Simulation summary

Crystal & Symmetry & Case & Method & Remark & Result & experiment \\
\hline
NbTaCr2N2 & P4mm & - & DFT (r2SCAN) & doubtful & theoretical bandgap energy 0.0 eV & - \\
CaO & - & uniaxially strained by -0.8% along [111] & rev-vdW-DF2 & - & conduction-band effective mass 0.55 mₑ & unstrained CaO (phase not stated): electron mass 0.68 m_e (700 to 800 K, polaron, Hall mobility) \\
α-GeTe & - & (0001) biaxial strain, ε = +1.5% & DFT-PBEsol & - & cell volume per atom 27 Å³/atom & unstrained GeTe (Fm-3m): volume 27.27 Å³/atom (diffraction) \\
hexagonal LuPdPb & P-62m, #189 & - & DFT (r2SCAN) & - & enthalpy of formation -0.7 eV atom⁻¹ & - \\
hexagonal Ta$_2$V$_3$Cu & P6$_3$/mmc, #194 & - & DFT (r2SCAN) & - & crystallographic density D$_x$ 11.00 g/cm³; energy relative to competing phases 58 meV atom⁻¹; cohesive energy 5.68 eV atom⁻¹; D(E$_F$) 0.81 per eV per atom & - \\
monoclinic TaO$_2$(OCN) & P2$_1$, #4 & - & DFT (r2SCAN) & - & static dielectric constant 16 & - \\
BaTaO2N & P4mm & - & DFT (r2SCAN) & - & static dielectric constant 33 & BaTaO2N (alloy, Pm-3m): static permittivity 220 (film, low-frequency dielectric measurement) \\
trigonal Pb$_2$SnS$_2$Se & P-3m1, #164 & - & rev-vdW-DF2 & - & Voigt–Reuss–Hill shear modulus 29.35 GPa; Hill Young's modulus E$_H$ 73.81 GPa; elastic constant C$_{11}$ 87.61 GPa; elastic constant C$_{12}$ 26.10 GPa; elastic constant C$_{13}$ 38.35 GPa; elastic constant C$_{33}$ 75.12 GPa & - \\
cubic Sr$_3$LaPd$_4$ & Im-3m, #229 & non-spin-polarized & DFT (r2SCAN) & - & G-modulus 21.6 GPa; elastic modulus (E) 57.3 GPa & - \\
tetragonal ordered Cd$_{0.5}$Hg$_{0.5}$Te & P-4m2, #115 & - & DFT-PBEsol & - & elastic constant C$_{44}$ 19.68 GPa; VRH Poisson's ratio 0.351; polycrystalline P-wave velocity 2.958 km/s; polycrystalline shear wave velocity 1.418 km/s; elastic-constant Debye temperature T$_D$ 145.9 K & - \\
hexagonal MgCuZn & P6$_3$/mmc, #194 & - & DFT (r2SCAN) & - & enthalpy of formation -0.1 eV atom⁻¹ & - \\
hexagonal Na$_6$MgSe$_4$ & P6$_3$mc, #186 & - & DFT (r2SCAN) & - & crystallographic density D$_x$ 2.88 g/cm³; energy relative to competing phases -2 meV atom⁻¹; cohesive energy 2.98 eV atom⁻¹ & - \\
trigonal ordered Sc$_{0.25}$Al$_{0.75}$N & P3m1, #156 & - & DFT-PBEsol & - & wavenumber of the lowest-lying optical phonon at the Brillouin zone centre (negative if imaginary) 119.6 cm^-1; isotropic average of the lattice thermal conductivity tensor at room temperature 91.51 W/m-K; lattice thermal conductivity perpendicular to the c axis at room temperature 115.6 W/m-K; c-axis lattice thermal conductivity at room temperature 43.25 W/m-K; average lattice thermal conductivity of the isotopically pure crystal at room temperature 91.58 W/m-K & - \\
B4 Ti1 U1 & #191 & - & DFT (r2SCAN) & - & theoretical bandgap energy 0.0 eV & - \\
AcTe2 & P4/nmm & wavelength: 633, thickness: 10 & DFT (r2SCAN) & - & minimum ħω_p over polarizations 0.18 eV; energy width ΔE of the transparent range above the lowest plasmon resonance 0.00 eV; reflectance (633 nm) 28 %; plasmonic quality factor −ε$_1$/ε$_2$ at 633 nm 0.00; CIELAB L* 50; CIELAB a* 14 & - \\
CaZnC3 & P6/mmm & wavelength: 532, thickness: 10 & DFT-PBEsol & - & minimum ħω_p over polarizations 1.41 eV; reflectance (532 nm) 60 %; plasmonic quality factor −ε$_1$/ε$_2$ at 532 nm 0.51; CIELAB L* 81; CIELAB a* -2; b* 1 & - \\